compound	symmetry	case	experiment	theory	remark	result
MgInAlS4	I-4	-	-	r2SCAN+rVV10	-	net moment 0.00 μB/atom
Ba2CuNiO4	C2/m	-	-	HSE	without LO-TO splitting	top optical phonon 581 cm-1
Al2Se5	I4/m	-	-	HSE	-	computed band gap 2.36 eV
Mg5Zn2Ga5	C2/m	-	-	r²SCAN	-	wavelength (dip in reflectance) 700 nm; reflectance (dip in reflectance) 74 %
alpha-chromium phosphate	-	-	-	r2SCAN+U	-	bulk modulus 121 GPa
ordered LiMg0.5Cd0.5P	P-4m2	-	-	HSE	-	computed least direct gap 2.23 eV; computed band gap with spin-orbit coupling 2.03 eV; density 3.22 g/cm³; energy above competing phases 1 meV/atom
Sn3W(PO4)6	R3	-	-	r²SCAN	-	vibrational free energy (50 K) 94 meV/atom; vibrational free energy (100 K) 93 meV/atom; vibrational free energy (200 K) 85 meV/atom; vibrational free energy (298 K) 72 meV/atom; vibrational free energy (600 K) -1 meV/atom; vibrational free energy (1000 K) -149 meV/atom
MgNbPt2	P4/mmm	(110) surface, 8.1 Å film	-	GGA-PBEsol	-	surface energy 2.20 J/m2
Sr3Fe2O5Br2	I4/mmm	-	-	r2SCAN+U+rVV10 and HSE06	-	static permittivity 16.3
CsCaIrCl6	P312	-	-	r2SCAN with spin–orbit coupling	-	valence spin splitting 17 meV; conduction spin splitting 6 meV
LaIn3Te4	R-3m	-	-	HSE	-	computed band gap with spin-orbit coupling 0.00 eV
YNiGe2	Cmcm	-	-	r²SCAN	-	volume 17.6 Å³/atom
ZnLaScCd	I-4m2	in the unit cell of MgLaScCd	-	GGA-PBEsol	-	density of states within about 0.2 eV of the Fermi level 1.329 states/eV per atom; mean Fermi velocity 2.397 10⁵ m/s
YZrZn4	Pmmm	-	-	r²SCAN	-	field gradient Vzz (Y) -3.07 ×10²¹ V/m²; field gradient's asymmetry (Y) 0.08; field gradient Vzz (Zr) -9.98 ×10²¹ V/m²; field gradient's asymmetry (Zr) 0.01; quadrupole coupling size (Zr) 42.5 MHz; highest NQR line (Zr) 12.7 MHz
BaY2WTe6	P-1	-	-	r²SCAN	-	energy of formation -1.24 eV/atom
PtSn3S8	R-3m	-	-	r2SCAN+rVV10 shifted to the HSE06 gap	-	computed onset above band gap 0.52 eV; onset of direct absorption at 10 per μm 3.04 eV; direct absorption at 589 nm 0.016 per μm; efficiency of an ideal solar cell 0.5 μm thick by direct absorption 12.4 %
RbBaSrO6Br	R3m	-	-	DD-r2SCANH	-	computed band gap 4.49 eV
CaInGe	C2/m	-	-	r²SCAN	-	mean Bader basin volume (Ca) 15.1 Å³; mean Bader basin volume (In) 28.1 Å³; mean Bader basin volume (Ge) 30.3 Å³
P63/mmc PtSn(10-10) on P-62m CaAgP(10-10)	-	-	-	r2SCAN+rVV10 with HSE06 band edges	this method failed a lab check: a barrier's change between two metals on one substrate	electron barrier 0.31 eV; hole barrier -0.17 eV
PdSnS	Pca2_1	-	-	r2SCAN shifted to the HSE06 gap	-	computed onset above band gap 0.49 eV; onset of direct absorption at 10 per μm 1.07 eV; direct absorption at 589 nm 43 per μm; efficiency of an ideal solar cell 0.5 μm thick by direct absorption 6.0 %
Ti3SSe3Te2	P3m1	on the lattice of Hf3SSe3Te2	-	r2SCAN+D3(BJ)	-	mean distance to the nearest neighbour 2.612 Å; mean distance from the Ti site to its 6 nearest neighbours 2.649 Å
La2IrCu3Ga4	P-4m2	-	-	r²SCAN	-	interband ε2 (3 eV) 8.5; interband ε2 (5 eV) 8.0
Sc2RuSn	P4/mmm	-	-	r²SCAN	-	colour CIELAB (L*) 77; colour CIELAB (a*) 3; colour CIELAB (b*) 2; colour CIELAB (C*) 4
Hf2Nb2Zn	I4/mmm	-	-	r²SCAN	-	phonon-limited resistivity at 300 K 36.0 μΩ cm
gray tin (tin)	-	-0.5% (110) biaxial strain	Sn (alpha-Sn, diamond structure, Fd-3m): highest zone-centre phonon 197 cm⁻¹ (film, Raman spectroscopy)	GGA-PBEsol	without LO-TO splitting	top optical phonon 185 cm-1
amorphous Si58Al42 oxynitride with 28% N	-	-	-	r2SCAN+rVV10	a learned potential made the glass	density 2.87 g/cm³
MoCS	Cmc21	(010) surface, 15.1 Å film	-	r²SCAN	-	density of states within about 0.2 eV of the Fermi level 0.463 states/eV per atom
C11H24BrNO2	P-1	-	-	r2SCAN+rVV10	-	bulk modulus 12 GPa
BaMn(PO4)F2	P2_1/c	temperature: 300 K	-	r2SCAN+U	-	frequency below which heat is carried (50%) 58 cm-1; frequency below which heat is carried (90%) 315 cm-1
thortveitite (Sc2Si2O7)	C2/m	+2.4% biaxial strain in the (001) plane, other dimensions held	-	DD-r2SCANH	-	computed band gap 7.76 eV
Cu2GaTe2Se	Cc	-	-	r2SCAN+rVV10	-	states at the Fermi level per eV per atom of its element (Cu 3d) 0.36; states at the Fermi level per eV per atom of its element (Ga 4s) 0.016; states at the Fermi level per eV per atom of its element (Ga 4p) 0.057; states at the Fermi level per eV per atom of its element (Te 5s) 0.010; states at the Fermi level per eV per atom of its element (Te 5p) 0.70; states at the Fermi level per eV per atom of its element (Se 4p) 0.20
La4Co2Sn	Cc	-	-	r²SCAN	-	electrons per atom (filled shells, Sn 5s) 1.4; band centre from the Fermi level (filled shells, Sn 5s) -7.18 eV; electrons per atom (filled shells, Sn 5p) 2.9; band centre from the Fermi level (filled shells, Sn 5p) -1.82 eV